Simulation summary

crystal; symmetry; case; theory; remark; result; experimental value
tantalum vanadium carbide TaVC2; P-3m1; -; PBEsol+SOC; -; "near-Fermi-level density of states (DOS, window half-width ≈ 0.2 eV) 0.563 states/eV per atom; Fermi-surface average of v_F 3.352 10⁵ m/s"; -
rubidium lithium aluminum hydride Rb2LiAlH6; P-3m1; -; r²SCAN; -; formation energy per atom -0.36 eV/atom; -
hafnon (HfSiO4); -; at 12 GPa; GGA-PBEsol; -; "G_Hill 116.4 GPa; polycrystalline Young's modulus (Hill) 307.5 GPa; second-order elastic constant C11 531.9 GPa; second-order elastic constant C12 108.2 GPa; second-order elastic constant C13 187.4 GPa"; HfSiO4 (I41/amd) at ambient pressure: Young's modulus = 297 GPa (powder, nanoindentation)
Na2OH6F6; P2_1/c; -; r2SCAN+rVV10; -; energy of exfoliation 19.0 meV Å⁻²; -
barium aluminum silicide BaAlSi; P-6m2; -; GGA-PBEsol; -; "density 3.966 g/cm3; nearest-neighbor distance averaged over all atoms 2.830 Å; lattice constant a 4.286 Å; unit-cell parameter c 5.063 Å; average nearest-neighbor distance at the 12-coordinate Ba site 3.540 Å"; -
alpha-PbO2-type ZnF2; -; -; HSE06; -; computed minimum direct band gap 6.28 eV; ZnF2 (P42/mnm): band gap = 7.0 eV
famatinite Cu3SbS4; I-42m; at 12 GPa; GGA-PBEsol; -; dilatation ΔV/V -10.65 %; -
SnSSe; P3m1; sheet, 3 layers; PBE+D3(BJ); -; cleavage energy E_cl 0.37 J m⁻²; -
GeC; P6_3/mmc; 2D form, 4 layers; LDA; -; cleavage energy E_cl 0.21 J m⁻²; -
Hf2Ge; I4/mcm; +2.4% biaxial strain in the (001) plane; GGA-PBEsol; doubtful: the k-mesh, or the interpolation on it, may be too coarse; near-Fermi-level density of states (DOS, window half-width ≈ 0.2 eV) 0.345 states/eV per atom; -
AlGa2PSb2; I-4m2; on the lattice of Ga2AlPAs2; PBE+D2; -; hole conductivity effective mass (directional harmonic mean) 0.187 m_0; -
nickel manganese fluoride NiMn4F10; P4_2/mnm; -; r2SCAN+U; -; "density 4.06 g/cm3; E_compound − E_competing phases 2 meV/atom"; -
intermetallic BaCu2Ga; R-3m; -; GGA-PBEsol; -; "logarithmic average phonon frequency ω_log 8.3 meV; defect-free London length λ_L 48 nm; coherence length ξ of the defect-free superconductor 606 nm; superconducting gap anisotropy on the Fermi surface 58 %; electron–phonon coupling constant times mean square phonon energy 62 meV²"; -
beta-Li2ZrCl6; C2/m; -; r2SCAN+rVV10; without LO-TO splitting; highest-frequency Γ mode without LO–TO splitting 351 cm⁻¹; -
intermetallic Li3AcBi2; P-3m1; -; r²SCAN; -; "density 7.08 g/cm3; E_compound − E_competing phases -26 meV/atom; cohesive energy E_c 3.02 eV/atom"; -
lanthanum hydride La4H11; I4/mmm; -; r2SCAN+rVV10; -; "maximum plasma frequency 2.37 eV; ratio of the largest to the intermediate principal plasma frequency 1.1"; -